| Crystal | Symmetry | System | observed | Functional | Computed bandgap energy [eV] |
|---|---|---|---|---|---|
| TaMo2S5Se | - | ultrathin sheet | - | DFT (PBE) | 0.00 |
| ZnTe | F-43m | at 2 GPa | ZnTe (cubic, F-43m) at ambient pressure: band gap = 2.26 eV (300 K) | GW (G0W0 from PBEsol) | 2.43 |
| orthorhombic Cs2CaFeHf2F14 | #38 | - | - | r2SCAN+U | 3.76 |
| SrBr2 | P-3m1 | - | - | r2SCAN meta-GGA | 5.08 |
| cubic ThTl3 | #221 | - | band gap = 0 eV (a metal, no gap) | r2SCAN meta-GGA | 0.00 |
| orthorhombic RuB4 (ruthenium tetraboride) | #58 | +2.4% strain along [100], no Poisson relaxation | - | DFT (PBE) | 0.00 |
| monoclinic NaN3 (sodium azide) | #8 | - | - | r2SCAN meta-GGA | 3.94 |
| trigonal InAlN2 | #156 | - | Al0.5In0.5N (alloy, wurtzite, P63mc): optical gap = 2.56 eV (film, sputtered on sapphire, degenerate n-type 10^20-10^21 cm-3, Burstein-Moss shifted) | DFT-LDA | 1.08 |
| Li2TaNbO6 | C2/c | - | - | DFT (PBE) | 3.84 |
| triclinic Na2CaZrO4 | #1 | - | - | HSE06 hybrid DFT | 5.01 |
| cubic perovskite CsHgF3 | - | - | - | r2SCAN meta-GGA | 1.07 |
| rock-salt lead monoselenide | - | - | band gap = 0.27 eV (powder, diffuse reflectance) | HSE06 hybrid DFT | 0.83 |